In the lab, AgAlS2 (P3m1) shows a volume of 18.14 Å³/atom (diffraction). B1WC predicts that AgAlS2 (space group R-3m) has a volume of 19 Å³/atom.